Simulation summary

| compound | symmetry | case | theory | volume per atom [Å³/atom] | measured |
|---|---|---|---|---|---|
| Ru3 Ta2 Ti1 | P4/mmm, No. 123 | - | MACE-MPA-0 (machine-learned potential) | 15.5 | - |
| C2 Ge1 Pb1 | P$\bar{4}$m2, No. 115 | - | DFT (LDA) | 14.0 | - |
| Ca1 Ge2 | I4/mmm, No. 139 | - | DFT-PBEsol | 23.5 | - |
| γ-TiCu | P4/nmm | +1% biaxial strain in the (001) plane | DFT-PBEsol | 13.9 | unstrained TiCu (P4/nmm): volume 14.22 Å³/atom (diffraction) |
| Ca1 H6 Lu1 Ru1 | F$\bar{4}$3m, No. 216 | - | DFT (r2SCAN) | 9.6 | - |
| Hf2Ir | I4/mcm | - | MACE-MPA-0 (machine-learned potential) | 19.9 | - |
| Ca1 F4 Sr1 | P4/mmm, No. 123 | - | DFT-PBE | 15.5 | - |
| zinc blende ZnO | - | - | PBEsol+D3(BJ) | 11.6 | ZnO (P63mc): volume 11.90 Å³/atom (293 K, diffraction) |
| ErCu2P2 | P-3m1 | - | DFT (r2SCAN) | 16.5 | - |
| hexagonal-diamond Ge | P63/mmc | - | GFN1-xTB (tight binding) | 24.3 | Ge (Fd-3m): volume 22.64 Å³/atom (298 K, diffraction) |
| hawleyite (CdS) | - | (001) biaxial strain, ε = -1.5% | Stillinger-Weber (force field) | 24.3 | unstrained CdS (F-43m): volume 24.81 Å³/atom (diffraction) |
| As2 Ba1 Os2 | I4/mmm, No. 139 | - | DFT-PBE | 21.9 | - |
| Hf2 K1 La1 O6 | P4/mmm, No. 123 | - | MACE-MPA-0+D3(BJ) (machine-learned potential) | 13.8 | - |
| zinc blende CdSe | F$\bar{4}$3m, No. 216 | - | DFT-PBEsol | 28.2 | CdSe (P63mc): volume 28.05 Å³/atom (diffraction) |
| Ga1 In1 N2 | R3m, No. 160 | uniaxial strain ε = -1.5% along [0001] | GFN1-xTB (tight binding) | 14.8 | - |
| As2 Ca1 Cd2 | P$\bar{3}$m1, No. 164 | - | DFT-PBE | 24.8 | volume 23.99 Å³/atom (diffraction) |
| Ni1 Si2 | Fm$\bar{3}$m, No. 225 | - | GFN1-xTB (tight binding) | 15.0 | volume 13.17 Å³/atom (diffraction) |
| Ba3 Bi1 Cs1 Sn1 | R3m, No. 160 | - | DFT (r2SCAN) | 52.6 | - |
| Cu2 Li1 Si1 | Fm$\bar{3}$m, No. 225 | - | DFT (r2SCAN) | 11.7 | volume 12.04 Å³/atom (diffraction) |
| CaSnP2Se6 | R3 | - | DFT (r2SCAN) | 28.5 | - |
| zinc blende AlAs | - | uniaxial strain ε = +3% along [001] | DFT (LDA) | 22.6 | unstrained AlAs (F-43m): volume 22.67 Å³/atom (diffraction) |
| Pb3 S1 Sn1 Te3 | P4/mmm, No. 123 | (001) biaxial strain, ε = -0.5% | DFT (LDA) | 29.6 | - |
| CoAuCl3 | R-3c | - | DFT (r2SCAN) | 20.3 | - |
| face-centered cubic Pt | - | under 5 GPa pressure | DFT (r2SCAN) | 15.0 | Pt (Fm-3m) at ambient pressure: volume 15.09 Å³/atom (diffraction) |
| K1 Mn1 O8 Se2 | P$\bar{1}$, No. 2 | - | DFT (r2SCAN) | 14.8 | - |
| Ba1 I4 | C2/m, No. 12 | - | r2SCAN+rVV10 | 47.1 | - |
| B2 Ba1 Ru1 Tc1 | I$\bar{4}$m2, No. 119 | - | DFT (r2SCAN) | 18.4 | - |
| Nb1 Si2 Ta1 | P$\bar{6}$m2, No. 187 | - | DFT-PBEsol | 20.4 | - |
| In1 Li2 Sb1 | Fm$\bar{3}$m, No. 225 | - | r2SCAN+rVV10 | 20.7 | - |
| S1 Sb2 Te2 | P$\bar{3}$m1, No. 164 | - | r2SCAN+D4 | 30.4 | - |
| M'-type YTaO$_4$ | - | ISPIN = 1 | DFT (r2SCAN) | 12.3 | YTaO4 (P2/c): volume 12.22 Å³/atom (diffraction) |
| Be1 Cr1 N4 Sr2 | I$\bar{4}$, No. 82 | - | DFT (r2SCAN) | 13.1 | - |